Computed values

Q: What does DFT-PBE give for ordered chalcopyrite zinc tin phosphide?
A: The polycrystalline shear modulus G is 38.9 GPa, the Young's modulus of a randomly oriented polycrystal is 97.3 GPa, the polycrystalline Poisson's ratio ν is 0.250, the elastic stiffness coefficient c$_{11}$ is 99.1 GPa, the elastic stiffness coefficient c$_{12}$ is 47.3 GPa and the elastic stiffness coefficient c$_{13}$ is 47.4 GPa.

Q: What does DFT-r2SCAN give for the calcium nickel nitride CaNiN$_{2}$ (space group P4/mmm, #123)?
A: The largest atomic magnetic moment is 0.57 μ_B, the net magnetization is 0.00 T and the energy of the lowest non-ferromagnetic order relative to the ferromagnetic state is -33 meV per magnetic atom.

Task: estimate the r²SCAN+rVV10 result for Bi$_{5}$O$_{7}$I (space group C2/m, #12).
Answer: number of 6s electrons per bismuth atom in filled states 1.7, mean energy of the filled bismuth 6s states measured from the valence band edge -8.17 eV, number of 6p electrons per bismuth atom in filled states 1.5, mean energy of the filled bismuth 6p states measured from the valence band edge -3.27 eV, number of 2p electrons per oxygen atom in filled states 5.0 and mean energy of the filled oxygen 2p states measured from the valence band edge -2.37 eV

Task: estimate the DFT-r2SCAN result for Nb2Ru3Si2 (space group R3m).
Answer: elastic tensor component C$_{11}$ 390 GPa, elastic tensor component C$_{12}$ 164 GPa, elastic tensor component C$_{13}$ 165 GPa, elastic tensor component C$_{33}$ 366 GPa, elastic tensor component C$_{44}$ 93.6 GPa and elastic tensor component C$_{14}$ -1.9 GPa

Q: What does r²SCAN+rVV10 give for La4SiSbN (space group Cmcm)?
A: The number of 5d electrons per lanthanum atom in filled states is 1.9, the normalized first moment of the occupied La 5d projected density of states about E$_{F}$ is -2.22 eV, the number of 4f electrons per lanthanum atom in filled states is 0.2, the normalized first moment of the occupied La 4f projected density of states about E$_{F}$ is -2.04 eV, the number of 3p electrons per silicon atom in filled states is 3.1 and the normalized first moment of the occupied Si 3p projected density of states about E$_{F}$ is -1.59 eV.

Task: estimate the r²SCAN+D4 result for elpasolite cesium silver bismuth chloride.
Answer: polycrystalline shear modulus G 11.0 GPa, Young's modulus of a randomly oriented polycrystal 29.3 GPa, polycrystalline Poisson's ratio ν 0.335, elastic stiffness coefficient c$_{11}$ 49.4 GPa, elastic stiffness coefficient c$_{12}$ 19.7 GPa and elastic stiffness coefficient c$_{13}$ 19.7 GPa
When Cs2AgBiCl6 (Fm-3m) is measured, the C11 is 42.8 GPa (single crystal, 293 K, Brillouin light scattering) and the C12 is 21.2 GPa (single crystal, 293 K, Brillouin light scattering).

Task: estimate the DFT-r2SCAN result for 193Ir Mössbauer spectroscopy of La-Ir-Pd-Al compound La$_{2}$Ir$_{3}$PdAl$_{4}$ (space group P-4m2, #115).
Answer: average Mössbauer isomer shift (IS) referenced to iridium metal 1.30 mm/s

Q: What does r²SCAN+rVV10 give for orthorhombic Pd$_{3}$Te$_{2}$ (010) deposited on cubic AlP (110)?
A: The shortest interatomic distance across the interface is 2.38 Å and the interface dipole is -0.25 eV.

Task: estimate the r²SCAN+U result for Ba2Fe2AlF11 (space group P32).
Answer: band-gap shift per unit pressure -7.3 meV/GPa, theoretical V(dE_g/dV) 0.40 eV, theoretical direct-gap volume deformation potential a$_{V}$ 0.39 eV, volume scaling exponent of the magnetic moment 0.01 and B 54.6 GPa

Q: What does DFT-r2SCAN give for carbon replacing sulfur adjacent to oxygen replacing sulfur in 2H-molybdenum disulfide (space group P6$_{3}$/mmc, #194) (remark: C_S–O_S(0) has its parts in two layers)?
A: The pairing energy for (C$_\text{S}$-O$_\text{S}$)[0] from C$_\text{S}$[0] + O$_\text{S}$[0] (positive means attraction) is 0.01 eV.

Task: estimate the DFT-r2SCAN result for Cs$_{2}$Pb(NO$_{3}$)$_{2}$Cl$_{2}$ (space group I4$_{1}$/amd, #141).
Answer: static dielectric constant ε$_{0}$ 13.8

Q: What does DFT-r2SCAN give for Ir2Tl5 (space group C2/c)?
A: The average first-shell bond length around the Tl site is 3.266 Å.

Q: What does r²SCAN+SOC give for electron transport in Ba(N$_{3}$)Cl (space group P2$_{1}$/m, #11)?
A: The S at carrier concentration 1e+18 cm⁻³ and T = 900 K is -651 μV/K, the S at carrier concentration 1e+19 cm⁻³ and T = 900 K is -453 μV/K, the S at carrier concentration 1e+20 cm⁻³ and T = 900 K is -258 μV/K and the S at carrier concentration 1e+21 cm⁻³ and T = 900 K is -91 μV/K.

Q: What does DFT-r2SCAN give for Cs$_{2}$CdV$_{2}$O$_{6}$Cl$_{2}$ (space group Cm, #8) (remark: signs depend on the cell's orientation)?
A: The piezoelectric stress coefficient e$_{11}$ is 0.30 C/m2, the piezoelectric stress coefficient e$_{12}$ is -0.37 C/m2, the piezoelectric stress coefficient e$_{13}$ is -0.11 C/m2, the piezoelectric stress coefficient e$_{15}$ is -0.14 C/m2, the piezoelectric stress coefficient e$_{24}$ is 0.10 C/m2 and the piezoelectric stress coefficient e$_{26}$ is 0.02 C/m2.

Q: What does DFT-r2SCAN give for CuBSe$_{2}$ (space group C2/m, #12) (remark: metallic, and in good metals electrons carry most of the heat)?
A: The B/G is 1.77, the longitudinal sound velocity is 3.65 km/s, the transverse sound velocity is 2.07 km/s, the average speed of sound is 2.30 km/s, the Debye temperature (Θ$_{D}$) is 259 K and the minimum lattice thermal conductivity is 0.62 W/(m K).

Task: estimate the DFT-r2SCAN result for the niobium manganese silicide NbMnSi (space group Pnma, #62) (remark: metallic, and in good metals electrons carry most of the heat).
Answer: B/G 1.51, longitudinal sound velocity 7.10 km/s, transverse sound velocity 4.21 km/s, average speed of sound 4.67 km/s, Debye temperature (Θ$_{D}$) 575 K and minimum lattice thermal conductivity 1.5 W/(m K)

Task: estimate the PET-MAD-S 1.6 (machine-learned potential) result for Pb3CaTe4 (space group Cmmm).
Answer: G$_{Hill}$ 21.31 GPa, polycrystalline Young's modulus (Hill) 54.12 GPa, Poisson's ratio (Voigt–Reuss–Hill average) 0.270, longitudinal wave speed c$_{L}$ in a polycrystal 3.094 km/s, transverse sound velocity v$_{t}$ of the polycrystalline aggregate 1.738 km/s and Θ$_{D}$ (elastic) 176.9 K

Q: What does DFT-r2SCAN give for the Fe-Ru-Ir compound FeRu$_{4}$Ir$_{3}$ (space group Pmn2$_{1}$, #31)?
A: The theoretical band gap is 0.00 eV.

Q: What does SevenNet-l3i5 (machine-learned potential) give for Mg$_{3}$SnSi$_{2}$O$_{8}$ (space group C2/m, #12)?
A: The incompressibility is 76 GPa.

Q: What does r²SCAN with HSE06 band edges give for aluminum replacing zinc in wurtzite zinc sulfide (space group P6$_{3}$mc, #186) (in the growth regime where the defect forms most readily)?
A: The formation energy in the +1 charge state with the Fermi level at the valence band maximum is -1.97 eV, the formation energy in the 0 charge state with the Fermi level at the valence band maximum is 1.43 eV and the formation energy in the -1 charge state with the Fermi level at the valence band maximum is 5.13 eV.

Q: What does r²SCAN+rVV10 give for the beryllium tin telluride Be$_{6}$SnTe$_{8}$ (space group P-42m, #111)?
A: The magnetization M is 0.00 μB per atom.

Q: What does DFT-PBEsol give for Zr$_{2}$TaNbO$_{8}$F$_{2}$ (space group P2, #3)?
A: The average volume per atom is 13.2 Å³ per atom.

Q: What does r²SCAN+U give for BaNiAtO6 (space group C2, #5) (at 300 K)?
A: The median free path ℓ of the phonons that carry heat is 24 nm, the κ-weighted median phonon speed is 2.3 km/s and the τ$_{median}$ of heat-conducting phonons is 10 ps.

Task: estimate the HSE06+D3(BJ) result for a neutral Se-on-Sn antisite (site 1 of 4) in ZrSn4S7Se3 (space group P3m1) (45-atom cell, from the pure elements) (remark: doubtful: it includes the strain energy of another functional's geometry).
Answer: ΔE$_{f}$ 2.90 eV

Task: estimate the DFT-HSE06 result for the Mg-Ag-In-Sn compound MgAgInSn (space group Cm, #8) (remark: doubtful: it includes the strain energy of another functional's geometry).
Answer: enthalpy of formation -0.04 eV/atom

Q: What does r²SCAN+rVV10 with HSE06 band edges give for Ibam Ba2ZnBi2(110) on P-3m1 La2O3(0001)?
A: The valence band offset (Ba$_{2}$ZnBi$_{2}$ relative to La$_{2}$O$_{3}$) is 3.84 eV and the conduction band offset (Ba$_{2}$ZnBi$_{2}$ relative to La$_{2}$O$_{3}$) is -1.40 eV.

Q: What does DFT-PBEsol give for α-WB (space group I41/amd) (+1% biaxial strain in the (110) plane)?
A: The average volume per atom is 10.4 Å³ per atom.
As measured, unstrained WB (I41/amd) has a volume of 10.27 Å³/atom (diffraction).

Q: What does DFT-r2SCAN give for the silver zinc aluminum fluoride AgZnAlF$_{6}$ (space group P-31c, #163)?
A: The √⟨u²⟩ per Cartesian component for Ag at 0 K is 0.047 Å, the √⟨u²⟩ per Cartesian component for Zn at 0 K is 0.047 Å, the √⟨u²⟩ per Cartesian component for Al at 0 K is 0.049 Å and the √⟨u²⟩ per Cartesian component for F at 0 K is 0.065 Å.

Q: What does r²SCAN and r²SCAN+rVV10 give for Cd$_{4}$SeS$_{3}$ (space group Pmn2$_{1}$, #31)?
A: The refractive index for light polarized along the a axis is 2.366, the refractive index n$_{b}$ (E ∥ b) is 2.367 and the n (E ∥ c) is 2.385.
As measured, CdSe0.25S0.75 (alloy, P63mc) has a refractive index of 2.32 (film, transmission).

Task: estimate the r²SCAN+U result for the lanthanum iron tungsten oxide LaFeWO$_{6}$ (space group Pc, #7).
Answer: number of 5d electrons per lanthanum atom in filled states 1.1, mean energy of the filled lanthanum 5d states measured from the valence band edge -3.01 eV, number of 4f electrons per lanthanum atom in filled states 0.2, mean energy of the filled lanthanum 4f states measured from the valence band edge -1.95 eV, number of 3d electrons per iron atom in filled states 5.6 and mean energy of the filled iron 3d states measured from the valence band edge -5.57 eV

Task: estimate the r²SCAN+DMFT at 600 K with a fixed double counting, paramagnetic result for the Co-Pd-Pt-Be compound Co$_{4}$Pd$_{6}$Pt$_{4}$Be (space group I4/mmm, #139) (double counting: fixed, bands: r2scan, kelvin: 600).
Answer: max. local √⟨m_z²⟩ (DMFT) 1.68 μ_B

Q: What does DFT-r2SCAN give for the lanthanum silver chloride LaAg$_{5}$Cl$_{8}$ (space group I-4, #82)?
A: The electron band mass is 0.36 mₑ.